DFT results

Mg2SiO4 (Fd-3m) / DFT-r2SCAN (remark: without LO-TO splitting) / ω_max(Γ): 833 cm⁻¹; vs observed: highest zone-centre phonon 834 cm⁻¹ (Raman)
niobium(IV) fluoride (NbF4) (I4/mmm), under uniaxial strain of +1% in the [100] direction / rVV10 (remark: without LO-TO splitting) / ω_max(Γ): 595 cm⁻¹
Hf3Si5Ge (C2) / DFT-PBEsol (remark: without LO-TO splitting) / ω_max(Γ): 352 cm⁻¹
BeCdPo2 (Pmn2_1) / DFT-HSE06 (remark: without LO-TO splitting) / ω_max(Γ): 443 cm⁻¹
Ag2CdGeTe4 (I-4) / r2SCAN+rVV10 (remark: without LO-TO splitting) / ω_max(Γ): 215 cm⁻¹
Sb4Se4TeS (P2/m), -1.5% biaxial strain in the (001) plane / rVV10 (remark: without LO-TO splitting) / ω_max(Γ): 196 cm⁻¹
chalcopyrite zinc silicon nitride, biaxial ε∥ = +3%, (110) plane / DFT (LDA) (remark: without LO-TO splitting) / ω_max(Γ): 844 cm⁻¹
B1 barium monoxide / r2SCANh (remark: without LO-TO splitting) / ω_max(Γ): 110 cm⁻¹; vs observed: highest zone-centre phonon 146 cm⁻¹ (infrared TO mode)